When Nd2O2S [P-3m1] is calculated with r²SCAN, the electronic permittivity is 4.88, the ionic permittivity is 8.66, the refractive index is 2.21, the birefringence is 0.002, the reflectance below the gap is 0.142 and the electronic polarisability is 12.6 Å³ per formula unit.
When tetragonal Hf3 O8 Ti1 [I-42m, no. 121] is calculated with HSE06, the electronic permittivity is 4.59, the refractive index is 2.14, the birefringence is 0.109, the reflectance below the gap is 0.132 and the electronic polarisability is 17.0 Å³ per formula unit.
When CoIn2SnO6 [R3] is calculated with r²SCAN+U and HSE06, the electronic permittivity is 4.16, the ionic permittivity is 7.59, the refractive index is 2.04, the birefringence is 0.056, the reflectance below the gap is 0.117 and the electronic polarisability is 14.8 Å³ per formula unit.
When orthorhombic Ba1 Ca1 Mg1 P2 [Cmc21, no. 36] is calculated with r²SCAN and r²SCAN+rVV10, the electronic permittivity is 7.49, the ionic permittivity is 8.97, the refractive index is 2.74, the birefringence is 0.035, the reflectance below the gap is 0.216 and the electronic polarisability is 21.4 Å³ per formula unit.
When monoclinic Nb2 O8 Zn1 Zr1 [P2, no. 3] is calculated with r²SCAN, the electronic permittivity is 5.13, the ionic permittivity is 27.6, the refractive index is 2.26, the birefringence is 0.146, the reflectance below the gap is 0.150 and the electronic polarisability is 19.3 Å³ per formula unit.
When rhombohedral H12 K2 N6 Zr1 [R-3c, no. 167] is calculated with r²SCAN, the electronic permittivity is 3.20, the ionic permittivity is 18.5, the refractive index is 1.79, the birefringence is 0.043, the reflectance below the gap is 0.080 and the electronic polarisability is 20.1 Å³ per formula unit.
When pyrochlore Lu2V2O7 is calculated with PBEsol+U, the electronic permittivity is 7.19, the ionic permittivity is 89.7, the refractive index is 2.68, the birefringence is 0.000, the reflectance below the gap is 0.209 and the electronic polarisability is 19.4 Å³ per formula unit.
We ran HSE06 on orthorhombic Al1 O4 Rb1 Si1 [Pna21, no. 33] and found that its electronic permittivity is 2.34, its refractive index is 1.53, its birefringence is 0.006, its reflectance below the gap is 0.044 and its electronic polarisability is 7.91 Å³ per formula unit. Measurements on it find a refractive index of 1.526 (at 589 nm, along c).
We ran r²SCAN and r²SCAN+rVV10 on perovskite BaZrS3 and found that its electronic permittivity is 8.26, its ionic permittivity is 53.3, its refractive index is 2.87, its birefringence is 0.023, its reflectance below the gap is 0.234 and its electronic polarisability is 21.0 Å³ per formula unit.
We ran r²SCANh on orthorhombic O5 Sb2 Si1 [Cmc21, no. 36] and found that its electronic permittivity is 4.04, its lowest optical vibration at Γ is 49 cm⁻¹ and its highest vibration at Γ, with the longitudinal shift is 1074 cm⁻¹.
When BaLaCuTe3 [Cmcm] is calculated with HSE06, the electronic permittivity is 7.36, the refractive index is 2.71, the birefringence is 0.156, the reflectance below the gap is 0.213 and the electronic polarisability is 32.2 Å³ per formula unit.
We ran HSE06 on calcite CaCO3 [R-3c, no. 167] and found that its electronic permittivity is 2.54, its refractive index is 1.59, its birefringence is 0.164, its reflectance below the gap is 0.052 and its electronic polarisability is 4.97 Å³ per formula unit. Experiment gives it an electronic permittivity of 2.17 (along c, infrared reflectance), a refractive index of 1.59 (293 K, average value) and a size of the birefringence of 0.172 (calcite, at 589 nm).
We ran HSE06 on Ti3GeO8 [C222] and found that its electronic permittivity is 4.85, its refractive index is 2.20, its birefringence is 0.012, its reflectance below the gap is 0.141 and its electronic polarisability is 18.0 Å³ per formula unit.
We ran HSE06 on IrNb3(PO4)6 [R3] and found that its electronic permittivity is 3.34, its refractive index is 1.83, its birefringence is 0.028, its reflectance below the gap is 0.086 and its electronic polarisability is 49.8 Å³ per formula unit.
We ran HSE06 on MoN2 [P63/mmc] and found that its electronic permittivity is 14.9, its refractive index is 3.86, its birefringence is 0.642, its reflectance below the gap is 0.346 and its electronic polarisability is 5.56 Å³ per formula unit.
When monoclinic Cu1 La2 S4 [P21/c, no. 14] is calculated with HSE06, the electronic permittivity is 6.92, the refractive index is 2.63, the birefringence is 0.054, the reflectance below the gap is 0.202 and the electronic polarisability is 24.6 Å³ per formula unit.